{"formula": "ZrNBr (zirconium nitride bromide)", "sg": "R-3m, rhombohedral", "case": "at a temperature of 300 K", "xc": "r2SCAN+rVV10", "κ-weighted median phonon group velocity for transport along the most conductive direction [km/s]": 2.5, "median lifetime of heat-carrying phonons along the direction of highest thermal conductivity [ps]": 16}
{"formula": "LaLu5Ni2Ru4", "sg": "I4/mmm, tetragonal", "xc": "BEEF-vdW", "enthalpy of formation [eV/atom]": -0.42}
{"formula": "IrSn2", "sg": "Fm-3m", "xc": "DFT (LDA)", "atomic volume [Å3/atom]": 20.9, "observed": "volume 21.22 Å³/atom (diffraction)"}
{"formula": "TiOF (titanium(III) oxyfluoride)", "sg": "Pmmn, orthorhombic", "xc": "r2SCAN+U+rVV10", "formation energy relative to the convex hull [meV atom⁻¹]": 21, "calculated density [g/cm^3]": 4.07, "observed": "TiOF (rutile, P42/mnm): density 4.22 g/cm³ (X-ray density, X-ray cell)"}
{"formula": "Fe3MnV4", "sg": "P-4m2, tetragonal", "xc": "DFT (r2SCAN)", "modulus of rigidity (G) [GPa]": 66, "Young's modulus of elasticity [GPa]": 173}
{"formula": "BiLaRb2S4", "sg": "P2/m, monoclinic", "case": "at a pressure of 1 GPa", "xc": "DFT (r2SCAN)", "theoretical direct band gap [eV]": 2.552}
{"formula": "ordered Sn0.875Ge0.125", "sg": "I-42m, tetragonal", "xc": "PET-OMat-S (machine-learned potential)", "maximum zone-centre vibrational frequency of the computational cell [cm⁻¹]": 144.6, "ΔH_mix from the I41/amd end members Sn and Ge [meV atom⁻¹]": 2.317}
{"formula": "Cl4I2TeTl2", "sg": "I4/m, tetragonal", "xc": "r2SCAN+rVV10", "formation energy relative to the convex hull [meV atom⁻¹]": 8, "energy of cohesion [eV/atom]": 2.53, "calculated density [g/cm^3]": 5.37, "energy of formation including the spin-orbit interaction [eV/atom]": -0.775}
{"formula": "Br6Fr2Np", "sg": "Fm-3m, cubic", "xc": "r2SCAN+U", "Np–Br nearest-neighbor distance [Å]": 2.77, "Fr–Br nearest-neighbor distance [Å]": 4.00}
{"formula": "(110) LiO6Si2Ti surface", "sg": "C2/c, monoclinic", "case": "d_slab = 12.6 Å", "xc": "r2SCAN+D3(BJ)", "magnetic moment [μ_B/atom]": 0.10}
{"formula": "AgBO4Zn2", "sg": "I-42m, tetragonal", "case": "holes in the valence band", "xc": "HSE06 + spin-orbit coupling", "Seebeck coefficient at 900 K and a carrier concentration of 1e+18 cm⁻³ [μV/K]": 810, "Seebeck coefficient at 900 K and a carrier concentration of 1e+19 cm⁻³ [μV/K]": 612, "Seebeck coefficient at 900 K and a carrier concentration of 1e+20 cm⁻³ [μV/K]": 414, "Seebeck coefficient at 900 K and a carrier concentration of 1e+21 cm⁻³ [μV/K]": 219}
{"formula": "Ge3PRh4", "sg": "Pm, monoclinic", "xc": "DFT (r2SCAN)", "principal EFG component Vzz at the P site [×10²¹ V/m²]": -4.24, "ηQ(P)": 0.46}
{"formula": "InGa3PAs3", "sg": "P3m1", "xc": "M06", "theoretical band gap Eg [eV]": 1.15}
{"formula": "Bi14O36Se5", "sg": "C2, monoclinic", "case": "Sn_Bi center, Wyckoff 4c, x = 0.24, y = 0, z = 0.82, at equilibrium with the competing phases the host would decompose into", "xc": "r2SCAN with HSE06 band edges", "E_f(q = -1, EF = E_VBM) [eV]": 3.09}
{"formula": "CaPt2Zn", "sg": "C2/m", "case": "neutral H interstitial, 36-atom cell, from the pure elements", "xc": "r2SCAN+SOC", "remark": "doubtful: it includes the strain energy of another functional's geometry", "defect formation enthalpy ΔHf [eV]": 0.13}
{"formula": "In2SSe2", "sg": "Cc, monoclinic", "xc": "DFT-PBEsol", "mean distance d_avg of the 4 nearest atoms from the In site [Å]": 2.577}
{"formula": "BiTlF6", "sg": "Fm-3m", "case": "+2.4% uniaxial strain along [001]", "xc": "DFT-PBEsol", "effective mass of electrons [m_e]": 0.40}
{"formula": "Pd3Te4", "sg": "C2/m, monoclinic", "case": "P_i center", "xc": "DFT (r2SCAN)", "change in total magnetic moment of the cell on adding one P atom [μ_B]": 0.00}
{"formula": "Cs2CdPdCl6", "sg": "I4/mmm", "xc": "hybrid DFT (HSE06)", "theoretical minimum direct band gap [eV]": 2.26, "theoretical E_gap with SO coupling [eV]": 1.82}
{"formula": "ordered Rb0.25K0.75TlCl2", "sg": "R-3m, rhombohedral", "xc": "r2SCAN + spin-orbit coupling", "band gap Eg including spin-orbit coupling (r2SCAN) [eV]": 3.75}
{"formula": "Ca2PdSn3", "sg": "Cm, monoclinic", "xc": "DFT (r2SCAN)", "volume-normalized absorption cross section of a small nanosphere in water (400–700 nm) [μm²/μm³]": 15, "volume-normalized absorption cross section of a small nanosphere in water (700–1350 nm) [μm²/μm³]": 5.4}
{"formula": "YHfPt2", "sg": "P21/m", "xc": "DFT (r2SCAN)", "unscreened Drude plasma energy [eV]": 3.63, "smallest principal Drude plasma energy ħω_p [eV]": 2.89, "lowest plasmon frequency [eV]": 13.62, "plasmonic figure of merit −ε′/ε″ at 633 nm": 0.13, "solar absorptance of an opaque sample [%]": 44, "light transmittance τv of a 10 nm layer [%]": 27}
{"formula": "CsAlO2 (cesium aluminate)", "sg": "Fd-3m, cubic", "case": "electron transport", "xc": "HSE06 + spin-orbit coupling", "Seebeck coefficient at 600 K and a carrier concentration of 1e+18 cm⁻³ [μV/K]": -448, "Seebeck coefficient at 600 K and a carrier concentration of 1e+19 cm⁻³ [μV/K]": -254, "Seebeck coefficient at 600 K and a carrier concentration of 1e+20 cm⁻³ [μV/K]": -100}
{"formula": "Rh2Ti3V", "sg": "Cmmm, orthorhombic", "xc": "DFT (r2SCAN)", "Ti 3d projected DOS at the Fermi level (states/eV per Ti atom)": 0.44, "V 3d projected DOS at the Fermi level (states/eV per V atom)": 0.72, "Rh 4d projected DOS at the Fermi level (states/eV per Rh atom)": 0.26}